## SrBi2Se4 in R-3m
r2SCAN+rVV10 results
volume: 29.5 Å³/atom

## Ti6Fe5Al in Immm, #71, 12 GPa
MACE-MPA-0 (machine-learned potential) results
volume: 12.6 Å³/atom

## La2ScRh4Ge3 in P-4m2, #115
DFT-r2SCAN results
volume: 19.1 Å³/atom

## YMg2Pd4In in R-3m, #166
DFT-r2SCAN results
volume: 17.7 Å³/atom

## Na2CoGaO4 in R-3m, #166
r2SCAN+U results
volume: 9.7 Å³/atom

## Cd5HgS5Te in P3m1, #156
DFT-HSE06 results
volume: 27.1 Å³/atom

## rock-salt gallium nitride in Fm-3m, #225, -2% (111) biaxial strain
DFT-r2SCAN results
volume: 9.1 Å³/atom
experiment: unstrained GaN (P63mc): volume 11.52 Å³/atom (diffraction)

## Sc3Pd2In4 in P-6, #174
rMS-RPBEl results
volume: 20.6 Å³/atom

## Ba6IrSb in R3, #146
DFT-r2SCAN results
volume: 57.5 Å³/atom

## Ag3Zn2Ga4 in P3m1, #156
DFT-r2SCAN results
volume: 16.9 Å³/atom

## layered perovskite potassium tetrafluoronickelate(II)
DFT-r2SCAN results
remark: not the ground state
volume: 14.9 Å³/atom
experiment: volume 15.06 Å³/atom (diffraction)

## BeMgSn2Sb4 in I-42m, #121
DFT-HSE06 results
volume: 31.0 Å³/atom